First-principles data

r2SCAN+rVV10 gives HgAu2Se2 (mercury gold selenide) [C2/m] a NN Au–Se separation of 2.42 Å and a NN Hg–Se separation of 2.51 Å.

HSE06+D3(BJ) predicts that AuO2F6 [P-1] has a cell volume per atom of 13.9 A^3/atom. Experiment gives AuO2F6 (P-1) a volume of 13.06 Å³/atom (diffraction).

PBEsol predicts that IrAg5 [Cmmm] has a K0 of 147 GPa.

r2SCAN+rVV10 shifted to the HSE06 gap gives CaMg2BiAs (calcium magnesium bismuth arsenide) [P3m1] a no(589 nm) of 3.71 and a real part of the refractive index for E ∥ c at 589 nm of 3.74.

r2SCAN+rVV10 and r2SCAN gives GaPSe3S [P1] (remark: signs depend on the cell's orientation) a piezoelectric stress coefficient e31 of -0.05 C m⁻², a piezoelectric stress coefficient e32 of 0.09 C m⁻², a piezoelectric stress coefficient e33 of 0.04 C m⁻², a piezoelectric stress coefficient e34 of -0.02 C m⁻², a piezoelectric stress coefficient e35 of -0.04 C m⁻² and a piezoelectric stress coefficient e36 of 0.10 C m⁻².

r²SCAN gives Sc2Eu3Sb3O14 [Cm] a cell volume per atom of 13.1 A^3/atom.

r2SCAN+rVV10 predicts that C22H12F8N6NiO2 [P-1] has a me* of 12.00 m_0.

r2SCAN+SOC predicts that tricobalt tetraselenide (Co3Se4) [I41/amd] has a mean density of states in a window of roughly ±0.4 eV centred on EF of 0.716 states/eV per atom.